Calculated properties

Formula  Space group  System  Theory  Remark  Result  observed
Rh3H8  #139  -  r2SCAN  -  formation energy 0.0 eV per atom  -
BeCN2  #160  -  r2SCAN  -  density 2.26 g/cm³; energy above competing phases 120 meV/atom; cohesive energy 5.72 eV/atom  -
TiMo2  #139  -  PBE  -  lowest optical phonon at the zone centre (negative if imaginary) 217.1 cm⁻¹  -
Sb2AsS2  C2/m  -  HSE06  -  calculated least direct gap 0.88 eV  -
Hg2InSe3I  #4  -  r2SCAN+rVV10  -  hole mass in the heaviest direction 1.34 mₑ; holes' distance to the next band at their edge 0.03 eV; electrons' least distance to the next band, among the states near their edge 1.65 eV; holes' least distance to the next band, among the states near their edge 0.00 eV; distance from the electrons' edge to the other spin's 0.00 eV; distance from the holes' edge to the other spin's 0.00 eV  -
perovskite GdRhO3  -  -  r2SCAN  -  density 8.76 g/cm³; energy above competing phases -57 meV/atom; cohesive energy 5.98 eV/atom  -
BN (boron nitride)  #187  P = 1.5 GPa  PBE0  -  calculated band gap 6.4 eV  BN (P-6m2) at ambient pressure: optical gap 6.04 eV (deep-UV cryogenic micro-photoluminescence of the exciton)
hexagonal GST-124  #166  -  r2SCAN+D4  -  calculated least direct gap 0.52 eV  -
Pr3Ni3Bi4  #220  -  r2SCAN  4f levels left out  calculated band gap 0.0 eV  -
VTeCl6  P-31m  -  r2SCAN+U  -  density 2.77 g/cm³  -
In2AlNAs2  #119  -  PBEsol  -  volume 22 Å³ per atom  -
FeAg3  Pm-3m  -  PBE  not the ground state; doubtful: it includes the strain energy of another functional's geometry  formation energy 0.4 eV per atom  -
face-centered cubic metallic rhodium  -  -  r2SCAN  -  net magnetic moment 0.0 μB per atom  -
SbS2  C2/m  -  r2SCAN  -  net magnetic moment 0.0 μB per atom  -
beta′-TiNi2Al  -  -  LDA  -  volume 12 Å³ per atom  -
LiZnSb (lithium zinc antimonide)  #216  -  r2SCAN  -  volume 20 Å³ per atom  -
NaHg4As3  #166  -  r2SCAN  -  volume 26 Å³ per atom  -
Cs2AgSbI6 (caesium silver antimony iodide)  #148  -  r2SCAN+rVV10  -  density 4.96 g/cm³; energy above competing phases 13 meV/atom; cohesive energy 2.57 eV/atom  -
(110)-oriented zincblende mercuric selenide surface  -  thickness t = 13.1 Å  SevenNet-0 (machine-learned potential)  -  surface energy 0.1 J/m²  -
Cs2AgAuBr4  #8  -  a learned potential, on a structure that the potential relaxed and DFT didn't  -  volume by a learned potential, on a structure that it relaxed and DFT didn't 37.27 Å³ per atom; formation energy by a learned potential, on a structure that it relaxed and DFT didn't -1.132 eV per atom; energy above rivals by a learned potential, on a structure that it relaxed and DFT didn't 66 meV per atom  -
KFeRuO4  #82  -  PBE  -  density 3.44 g/cm³; energy above competing phases 181 meV/atom; cohesive energy 4.71 eV/atom; states at Fermi level 0.12 per eV per atom  -
LiCoN  Pnma  -  r2SCAN  -  density 4.39 g/cm³; energy above competing phases 14 meV/atom; cohesive energy 3.95 eV/atom  -
cubic potassium trifluorozincate  -  P = 12 GPa  PBEsol  -  shear modulus (Hill average) 48.92 GPa; Young's modulus (Hill average) 130.9 GPa; elastic constant C11 232.3 GPa; elastic constant C12 85.43 GPa; elastic constant C44 37.06 GPa  KZnF3 (Pm-3m) at ambient pressure: shear modulus 39.2 GPa (Voigt average of measured elastic constants), C11 134.5 GPa, C12 52.7 GPa, C44 38.1 GPa
YZnSi  #194  -  r2SCAN, for the best-conducting or the mean polarisation  -  energy of the lowest plasmon for the best-conducting or the mean polarisation 14.93 eV  -
Ba5CdSb2  #140  -  r2SCAN+rVV10  -  formation energy -0.9 eV per atom  -
KAu3(CN)4  #166  -  r2SCAN  -  volume 20 Å³ per atom  -
BaCdO2  #62  -  r2SCAN+rVV10  -  shear modulus 42 GPa; Young's modulus 111 GPa  -
In4TiGe3O14  #11  -  HSE06  -  calculated band gap 3.3 eV  -
LiZn3BO5  #4  -  r2SCAN  -  density 4.92 g/cm³; cohesive energy 4.62 eV/atom  -
Sr2TeF2  #139  -  HSE06  -  calculated band gap 3.2 eV  -
RaBaSiS4  #62  -  r2SCAN+rVV10  -  net magnetic moment 0.0 μB per atom  -
NiVO(PO4)  #15  -  PBE+U  -  largest atomic moment 1.73 μB; magnetisation 0.52 T; lead of parallel spins over the best other order 1 meV per magnetic atom  -